Calculated properties

formula	symmetry	case	functional	computed Eg [eV]	expt.
BiNbO4	Pnna	-	HSE06+D3	4.32	band gap 3.08 eV (powder, diffuse reflectance)
TiNi2Si2	I4/mmm, #139	-	DFT-HSE06	0.00	-
K2TiH6	P-62m, #189	-	DD-r2SCANH	5.04	-
NbVS4	Pmmn, #59	-	DFT-HSE06	0.51	-
CaLaPt2In4	Amm2, #38	-	DFT-r2SCAN	0.00	-
IrAg2CuAl4	P3m1	-	vdW-DF-cx	0.00	-
Mg5CdS6	C2/m, #12	(010) slab, 5.5 Å film	HSE12	1.50	-
YCuOSe	P4/nmm, #129	at 5 GPa	WC	1.72	YCuOSe (tetragonal, P4/nmm) at ambient pressure: optical gap 2.58 eV (powder, direct, diffuse reflection)
Ca(V0.25Sc0.75)2O4	P21/c, #14	randomly substituted solid solution	DFT-HSE06	3.04	-
BaTiF6	R-3m, #166	-1.2% uniaxial strain along [11-20]	DFT-HSE06	6.71	-
Tl2Pb3Br8	C2/m	-	DFT-HSE06	3.39	-
zinc blende InP	-	-	r2SCAN50	3.73	band gap 1.34 eV (zinc blende, 300 K)